DFT results

Q: What does r2SCAN give for Li5NbO5 (C2/m, monoclinic)?
A: The dE_g/dP is 11.3 meV/GPa, the theoretical change in band gap per unit volumetric strain is -1.19 eV, the theoretical rate of change of the minimum vertical gap with the natural logarithm of volume is 0.51 eV and the modulus of hydrostatic compression is 105 GPa.

Q: What does r2SCAN+U give for MgCoGe2O6 (P-1, triclinic)?
A: The dE_g/dP is -5.1 meV/GPa, the theoretical change in band gap per unit volumetric strain is 0.65 eV, the theoretical rate of change of the minimum vertical gap with the natural logarithm of volume is 0.28 eV, the relative change in magnetic moment per unit volumetric strain, (dM/M)/(dV/V) is 0.01 and the modulus of hydrostatic compression is 129 GPa.

Q: What does r2SCAN give for Na2CaP4O12 (P4/nbm, tetragonal)?
A: The dE_g/dP is 48.4 meV/GPa, the theoretical change in band gap per unit volumetric strain is -3.31 eV, the theoretical rate of change of the minimum vertical gap with the natural logarithm of volume is -3.31 eV and the modulus of hydrostatic compression is 68.4 GPa.

Q: What does r2SCAN+rVV10 give for Cs2SiSe2S (C2/m)?
A: The dE_g/dP is 30.2 meV/GPa, the theoretical change in band gap per unit volumetric strain is -0.50 eV, the theoretical rate of change of the minimum vertical gap with the natural logarithm of volume is -1.04 eV and the modulus of hydrostatic compression is 16.4 GPa.

Task: estimate the r2SCAN result for Ba3CaRuO6 (R-3c, rhombohedral).
Answer: dE_g/dP -7.5 meV/GPa, theoretical change in band gap per unit volumetric strain 0.78 eV, theoretical rate of change of the minimum vertical gap with the natural logarithm of volume 0.78 eV, relative change in magnetic moment per unit volumetric strain, (dM/M)/(dV/V) 0.08 and modulus of hydrostatic compression 103 GPa

Q: What does r2SCAN+rVV10 give for C13H13CuKN2O3S (P-1, triclinic)?
A: The dE_g/dP is -36.6 meV/GPa, the theoretical change in band gap per unit volumetric strain is 0.52 eV, the theoretical rate of change of the minimum vertical gap with the natural logarithm of volume is 0.50 eV and the modulus of hydrostatic compression is 14.3 GPa.

Q: What does r2SCAN give for RbGd2CuS4 (Cmcm)?
A: The dE_g/dP is -37.0 meV/GPa, the theoretical change in band gap per unit volumetric strain is 2.07 eV, the theoretical rate of change of the minimum vertical gap with the natural logarithm of volume is 1.68 eV, the relative change in magnetic moment per unit volumetric strain, (dM/M)/(dV/V) is 0.01 and the modulus of hydrostatic compression is 56.0 GPa.

Task: estimate the r2SCAN result for GaMoO4F (P4/nmm, tetragonal).
Answer: dE_g/dP 8.3 meV/GPa, theoretical change in band gap per unit volumetric strain -0.86 eV, theoretical rate of change of the minimum vertical gap with the natural logarithm of volume -0.93 eV and modulus of hydrostatic compression 104 GPa

Task: estimate the r2SCAN+rVV10 result for CH4Co2O7P2 (C2/c).
Answer: dE_g/dP -12.5 meV/GPa, theoretical change in band gap per unit volumetric strain 1.02 eV, theoretical rate of change of the minimum vertical gap with the natural logarithm of volume 1.02 eV, relative change in magnetic moment per unit volumetric strain, (dM/M)/(dV/V) 0.02 and modulus of hydrostatic compression 81.5 GPa

Q: What does r2SCAN give for BaTiPdAs2 (I-4m2, tetragonal)?
A: The dE_g/dP is -22.4 meV/GPa, the theoretical change in band gap per unit volumetric strain is 1.45 eV, the theoretical rate of change of the minimum vertical gap with the natural logarithm of volume is 2.08 eV and the modulus of hydrostatic compression is 64.5 GPa.

Task: estimate the r2SCAN result for beta-BiB3O6 (P21/c).
Answer: dE_g/dP 43.9 meV/GPa, theoretical change in band gap per unit volumetric strain -4.20 eV, theoretical rate of change of the minimum vertical gap with the natural logarithm of volume -5.30 eV and modulus of hydrostatic compression 95.6 GPa
In experiments on BiB3O6 (C2), the bulk modulus is 38 GPa (high-pressure powder XRD).

Task: estimate the r2SCAN result for chalcopyrite ZnSiP2.
Answer: dE_g/dP -23.2 meV/GPa, theoretical change in band gap per unit volumetric strain 2.17 eV, theoretical rate of change of the minimum vertical gap with the natural logarithm of volume 2.17 eV and modulus of hydrostatic compression 93.7 GPa
In the lab, it shows a pressure slope of the gap of -20.5 meV/GPa (chalcopyrite, single crystal, 300 K, pseudodirect, lowest gap, up to 56 kbar, optical absorption under pressure) and a bulk modulus of 97.5 GPa (powder).

Task: estimate the r2SCAN result for PbFCl-type PrOCl (P4/nmm, tetragonal) (remark: 4f levels left out).
Answer: dE_g/dP -53.9 meV/GPa, theoretical change in band gap per unit volumetric strain 4.38 eV, theoretical rate of change of the minimum vertical gap with the natural logarithm of volume 3.85 eV and modulus of hydrostatic compression 81.4 GPa

Q: What does r2SCAN give for CuPF6 (Fm-3m)?
A: The dE_g/dP is -12.5 meV/GPa, the theoretical change in band gap per unit volumetric strain is 0.54 eV, the theoretical rate of change of the minimum vertical gap with the natural logarithm of volume is 0.54 eV and the modulus of hydrostatic compression is 43.0 GPa.

Task: estimate the r2SCAN+rVV10 result for Sr2CaSbN (P4/mmm).
Answer: dE_g/dP -33.3 meV/GPa, theoretical change in band gap per unit volumetric strain 1.84 eV, theoretical rate of change of the minimum vertical gap with the natural logarithm of volume 1.84 eV and modulus of hydrostatic compression 55.4 GPa

Task: estimate the r2SCAN+rVV10 result for Au2O(SeO3)2 (Pba2).
Answer: dE_g/dP 15.9 meV/GPa, theoretical change in band gap per unit volumetric strain -0.58 eV, theoretical rate of change of the minimum vertical gap with the natural logarithm of volume -0.54 eV and modulus of hydrostatic compression 36.7 GPa

Q: What does r2SCAN+rVV10 give for Ba3LaBiS6 (R-3c, rhombohedral)?
A: The dE_g/dP is -37.3 meV/GPa, the theoretical change in band gap per unit volumetric strain is 1.82 eV, the theoretical rate of change of the minimum vertical gap with the natural logarithm of volume is 1.82 eV and the modulus of hydrostatic compression is 48.7 GPa.

Q: What does r2SCAN give for KSi2O4(OH) (C2/m, monoclinic)?
A: The dE_g/dP is 107 meV/GPa, the theoretical change in band gap per unit volumetric strain is -3.56 eV and the modulus of hydrostatic compression is 33.2 GPa.

Q: What does r2SCAN+U give for SrBiMnSbO6 (Pc, monoclinic)?
A: The dE_g/dP is -57.9 meV/GPa, the theoretical change in band gap per unit volumetric strain is 6.59 eV, the theoretical rate of change of the minimum vertical gap with the natural logarithm of volume is 6.70 eV, the relative change in magnetic moment per unit volumetric strain, (dM/M)/(dV/V) is 0.06 and the modulus of hydrostatic compression is 114 GPa.

Q: What does r2SCAN+U give for CaNi2O4 (Pbcm, orthorhombic)?
A: The dE_g/dP is -7.4 meV/GPa, the theoretical change in band gap per unit volumetric strain is 1.08 eV, the theoretical rate of change of the minimum vertical gap with the natural logarithm of volume is 1.75 eV, the relative change in magnetic moment per unit volumetric strain, (dM/M)/(dV/V) is 0.94 and the modulus of hydrostatic compression is 145 GPa.

Q: What does r2SCAN+U give for Cs2LiV3F12 (R-3, rhombohedral)?
A: The dE_g/dP is -9.2 meV/GPa, the theoretical change in band gap per unit volumetric strain is 0.42 eV, the theoretical rate of change of the minimum vertical gap with the natural logarithm of volume is 0.26 eV, the relative change in magnetic moment per unit volumetric strain, (dM/M)/(dV/V) is 0.02 and the modulus of hydrostatic compression is 45.3 GPa.

Q: What does r2SCAN+U give for BaSr7Mo8O24 (P2, monoclinic)?
A: The dE_g/dP is -8.0 meV/GPa, the theoretical change in band gap per unit volumetric strain is 1.40 eV, the relative change in magnetic moment per unit volumetric strain, (dM/M)/(dV/V) is 0.46 and the modulus of hydrostatic compression is 174 GPa.

Q: What does r2SCAN+rVV10 give for LiBC2O4F2·2H2O (P2_1/c, monoclinic)?
A: The dE_g/dP is -62.8 meV/GPa, the theoretical change in band gap per unit volumetric strain is 1.25 eV, the theoretical rate of change of the minimum vertical gap with the natural logarithm of volume is 1.25 eV and the modulus of hydrostatic compression is 19.9 GPa.

Q: What does r2SCAN+U give for K6Co2O7 (P2_1/c, monoclinic)?
A: The dE_g/dP is -15.1 meV/GPa, the theoretical change in band gap per unit volumetric strain is 0.58 eV, the theoretical rate of change of the minimum vertical gap with the natural logarithm of volume is 0.64 eV, the relative change in magnetic moment per unit volumetric strain, (dM/M)/(dV/V) is 0.05 and the modulus of hydrostatic compression is 38.5 GPa.

Task: estimate the r2SCAN+rVV10 result for Rb3ZnBr5 (Pnma, orthorhombic).
Answer: dE_g/dP 67.0 meV/GPa, theoretical change in band gap per unit volumetric strain -1.06 eV, theoretical rate of change of the minimum vertical gap with the natural logarithm of volume -1.06 eV and modulus of hydrostatic compression 15.7 GPa

Task: estimate the r2SCAN+rVV10 result for RbK2BiBr6 (R3, rhombohedral).
Answer: dE_g/dP 58.0 meV/GPa, theoretical change in band gap per unit volumetric strain -0.77 eV, theoretical rate of change of the minimum vertical gap with the natural logarithm of volume -0.64 eV and modulus of hydrostatic compression 13.2 GPa

Q: What does r2SCAN+rVV10 give for CaSn5Te6 (C2/m, monoclinic)?
A: The dE_g/dP is -53.4 meV/GPa, the theoretical change in band gap per unit volumetric strain is 2.44 eV, the theoretical rate of change of the minimum vertical gap with the natural logarithm of volume is 2.44 eV and the modulus of hydrostatic compression is 45.8 GPa.

Q: What does r2SCAN give for Na6Cu9(PO4)8 (P-1, triclinic)?
A: The dE_g/dP is -10.0 meV/GPa, the theoretical change in band gap per unit volumetric strain is 0.64 eV, the relative change in magnetic moment per unit volumetric strain, (dM/M)/(dV/V) is -0.01 and the modulus of hydrostatic compression is 64.0 GPa.

Task: estimate the r2SCAN result for half-Heusler TmNiSb (remark: 4f levels left out).
Answer: dE_g/dP 5.0 meV/GPa, theoretical change in band gap per unit volumetric strain -0.52 eV, theoretical rate of change of the minimum vertical gap with the natural logarithm of volume -1.89 eV and modulus of hydrostatic compression 104 GPa

Q: What does r2SCAN give for Cu2FeInSe4 (I-42m, tetragonal)?
A: The dE_g/dP is -8.8 meV/GPa, the theoretical change in band gap per unit volumetric strain is 0.59 eV, the theoretical rate of change of the minimum vertical gap with the natural logarithm of volume is 0.61 eV, the relative change in magnetic moment per unit volumetric strain, (dM/M)/(dV/V) is 0.17 and the modulus of hydrostatic compression is 66.5 GPa.

Q: What does r2SCAN give for SrCuSeF (P4/nmm, tetragonal)?
A: The dE_g/dP is 77.7 meV/GPa, the theoretical change in band gap per unit volumetric strain is -5.13 eV, the theoretical rate of change of the minimum vertical gap with the natural logarithm of volume is -5.13 eV and the modulus of hydrostatic compression is 66.0 GPa.

Q: What does r2SCAN+rVV10 give for K4SnSe4 (Pnma)?
A: The dE_g/dP is -20.9 meV/GPa, the theoretical change in band gap per unit volumetric strain is 0.33 eV, the theoretical rate of change of the minimum vertical gap with the natural logarithm of volume is 0.33 eV and the modulus of hydrostatic compression is 16.0 GPa.